First-principles data

## Ba2Ru2Ge2N [C2/m]
r²SCAN results
field gradient Vzz (Ba): -4.49 ×10²¹ V/m²
field gradient's asymmetry (Ba): 0.75
quadrupole coupling size (Ba): 25.6 MHz
highest NQR line (Ba): 14.0 MHz
field gradient Vzz (Ru): 1.31 ×10²¹ V/m²
field gradient's asymmetry (Ru): 0.85

## Rh7Ba3B2 [C2/m]
r²SCAN results
lattice constant a: 9.763 Å
lattice constant b: 5.637 Å
lattice constant c: 8.285 Å

## Sc5SiS5 [C2/m], (100) face, 11.0 Å slab
MACE-MPA-0 (machine-learned potential) results
surface energy: 1.31 J/m2

## C16H14O4S2 [P-1]
r2SCAN+rVV10 results
electrons per atom (filled shells, C 2p): 2.7
band centre from the valence band top (filled shells, C 2p): -4.98 eV
electrons per atom (filled shells, H 1s): 0.7
band centre from the valence band top (filled shells, H 1s): -5.59 eV
electrons per atom (filled shells, O 2p): 4.4
band centre from the valence band top (filled shells, O 2p): -3.89 eV

## BiSbTe3 [P2/m], N_Te, defect on 2n (0.28, 0.5, 0.36), at its most favourable allowed chemical potentials
r2SCAN+rVV10 with HSE06 band edges results
formation energy with Fermi level at valence band top (charge +1): 3.94 eV
formation energy with Fermi level at valence band top (charge 0): 3.30 eV
formation energy with Fermi level at valence band top (charge -1): 3.30 eV

## ZnBa2N2 [I4/mmm], free holes
r2SCAN + spin-orbit coupling results
remark: The undoped crystal's own electrons and holes change the coefficient by 10 μV/K or more up to 10¹⁸ per cm³ at 600 K and up to 10¹⁹ at 900 K, and the second set's often at heavier doping and lower temperature too. Those values, of which some even have their sign reversed, hang on the gap, and on giving electrons and holes the same relaxation time. r2SCAN usually makes a gap too narrow. HSE06 gives these bands a gap of 1.21 eV
highest power factor over relaxation time (300 K): 23 ×10¹⁰ W/(m K² s)
highest power factor over relaxation time (600 K): 65 ×10¹⁰ W/(m K² s)
highest power factor over relaxation time (900 K): 96 ×10¹⁰ W/(m K² s)

## InAgF4 [P2_1/c]
r2SCAN shifted to the HSE06 gap results
refractive index at long wavelengths: 1.58
electronic permittivity: 2.50
refractive index at 589 nm: 1.60
birefringence at long wavelengths: 0.026
birefringence at 589 nm: 0.028
onset of direct absorption at 1 per μm: 3.56 eV

## β1-V2H
r²SCAN results
permittivity at 633 nm (ε1): 3.7
permittivity at 633 nm (ε2): 25

## U2SnS6 [C2/m]
r2SCAN+rVV10 results
largest spin moment within a sphere: 1.26 μB

## AlNiHo [P-62m]
r²SCAN results
resistivity rise at 300 K: 0.36 % per K
resistivity at 77 K: 7.0 μΩ cm
resistivity of 8nm wire along best of three axes at 300 K: 28 μΩ cm
current weighted mean free path at 300 K: 3.4 nm
Drude lifetime at 300 K: 7.1 fs
electronic thermal conductivity by Wiedemann Franz at 300 K: 18 W/(m K)

## Tl2O [R-3m]
r2SCAN+rVV10 results
remark: without LO-TO splitting
top optical phonon: 408 cm-1

## InTe [R3m], -4.5% (0001) biaxial strain
r2SCAN+D3(BJ) results
theoretical smallest direct gap: 1.703 eV
lab value: unstrained InTe (I4/mcm): band gap 0.22 eV (polycrystal, optical absorption)

## bixbyite In2O3 [Ia-3], V_In–H_i center
r²SCAN results
remark: the host may rearrange around v_In–H_i(+1)
transition level above valence band (+1/-2): 0.88 eV

## amorphous Hf0.6Tb0.4O1.8/4H-SiC interface
r2SCAN with hybrid band edges results
remark: a learned potential made the glass; this method failed a lab check: barrier for electrons; 4f levels left out
electron barrier: 0.587 eV

## Cr13W3 [Amm2]
r²SCAN results
states at the Fermi level per eV per atom of its element (W 5d): 0.12
states at the Fermi level per eV per atom of its element (Cr 3d): 0.11

## GaMgAsO [Pca2_1]
HSE results
volume: 16.9 Å³/atom

## MgScCrS4 [Imma], at 600 K
r²SCAN results
lattice thermal conductivity within one 100 nm grain (a): 3.9 W/(m K)
lattice thermal conductivity within one 100 nm grain (b): 3.8 W/(m K)
lattice thermal conductivity within one 100 nm grain (c): 3.4 W/(m K)

## Na2Cr2US6 [C2/m]
r2SCAN shifted to the HSE06 gap results
theoretical onset above band gap: 0.09 eV
onset of direct absorption at 10 per μm: 2.80 eV
direct absorption at 589 nm: 2.6 per μm
efficiency of an ideal solar cell 0.5 μm thick by direct absorption: 23.6 %

## Co7Y2 [R-3m]
r²SCAN results
density: 7.57 g/cm³
energy above competing phases: 35 meV/atom
cohesive energy: 4.68 eV/atom

## HfNCl/GaS vdW heterojunction
HSE06 with r2SCAN's spin-orbit shift results
theoretical lower sheet's gap: 3.30 eV
theoretical upper sheet's gap: 3.37 eV

## RbNaS2H2 [I4/m]
r²SCAN results
volume: 21.1 Å³/atom

## NbInO3 [R-3]
r2SCAN+rVV10 results
energy of formation: -2.32 eV/atom

## C20H16Cl2N4O8Pt [P-1]
r2SCAN+rVV10 results
shear modulus: 6.8 GPa
Young's modulus: 18.0 GPa
Poisson ratio: 0.33
density: 2.31 g/cm³
hydrostatic bulk modulus: 16.6 GPa
universal anisotropy index: 7.5

## orthorhombic CaBr2, evaluated at temperature T = 300 K
r2SCAN+rVV10 results
frequency below which heat is carried (50%): 48 cm-1
frequency below which heat is carried (90%): 132 cm-1

## Li4O3H3Br [P2_1/m]
r²SCAN results
energy above hull: 0.0 meV/atom
cohesive energy: 3.78 eV/atom
density: 2.00 g/cm³
lab value: Li4O3H3Br (phase not stated): density 1.85 g/cm³ (solid close to peritectic temperature (289 C))

## CuLaBaSi3 [Fmmm]
r²SCAN results
mean Bader charge (Ba): 1.18 e
mean Bader charge (La): 1.50 e
mean Bader charge (Cu): -0.53 e
mean Bader charge (Si): -0.72 e

## SrMg4Cu [Pmma]
r²SCAN results
elastic constant (C44): 31.9 GPa
elastic constant (C55): 20.3 GPa
elastic constant (C66): 39.9 GPa

## Mg3AsN [P4/mbm]
r2SCAN + spin-orbit coupling results
valence split off energy: 0.20 eV
valence spin splitting: 0.00 meV
valence spin splitting coefficient α: 0.00 eV Å
conduction spin splitting: 0.00 meV
conduction spin splitting coefficient α: 0.00 eV Å

## BaBF10P [P-62m], free holes
r2SCAN + spin-orbit coupling results
remark: The holes are so heavy that they may hop rather than move in bands, which the calculation assumes
highest power factor over relaxation time (600 K): 2.0 ×10¹⁰ W/(m K² s)
highest power factor over relaxation time (900 K): 1.8 ×10¹⁰ W/(m K² s)

## NaCl-type MgSe
PET-MAD-S 1.6 (machine-learned potential) results
volume: 20.5 Å³/atom

## In2GeS [I-42d]
HSE06 + spin-orbit coupling results
undoped Seebeck coefficient (a, 600 K): -458 μV/K
undoped Seebeck coefficient (a, 900 K): -290 μV/K
undoped Seebeck coefficient (c, 600 K): -450 μV/K
undoped Seebeck coefficient (c, 900 K): -279 μV/K

## SnHg2Zn2Te5 [R3m]
PBE0-1/3 results
theoretical smallest direct gap: 1.771 eV